Simulation summary

When YRu3B2 in P6/mmm is calculated with r2SCAN, the superconducting gap parameter Δ is 0.52 meV, the relative variation of the superconducting energy gap Δ is 110 %, the London length λ_L is 56 nm, the coherence length ξ is 100 nm, the electronic specific heat coefficient γ including electron-phonon enhancement is 14 mJ/(K² mol of formula units) and the DOS at E_F summed over both spin channels is 0.58 per eV per atom. As measured, YRu3B2 (P6/mmm) has a Sommerfeld coefficient of 14.88 mJ/(mol K²) (at a low temperature, from the heat capacity, on a polycrystal). We ran r2SCAN on Heusler Ni2ZrGa in Fm-3m and found that its superconducting gap parameter Δ is 1.8 meV, its relative variation of the superconducting energy gap Δ is 38 %, its London length λ_L is 78 nm, its coherence length ξ is 14 nm, its electronic specific heat coefficient γ including electron-phonon enhancement is 21 mJ/(K² mol of formula units) and its DOS at E_F summed over both spin channels is 0.79 per eV per atom. As measured, it has a Sommerfeld coefficient of 17.32 mJ/(mol K²) (Heusler). We ran PBEsol + SOC on SrBi3 in Pm-3m and found that its superconducting gap parameter Δ is 0.65 meV, its relative variation of the superconducting energy gap Δ is 26 %, its London length λ_L is 54 nm, its coherence length ξ is 120 nm, its electronic specific heat coefficient γ including electron-phonon enhancement is 10 mJ/(K² mol of formula units) and its DOS at E_F summed over both spin channels is 0.52 per eV per atom. Experiment gives it a Sommerfeld coefficient of 10.24 mJ/(mol K²) (from the heat capacity, on a single crystal).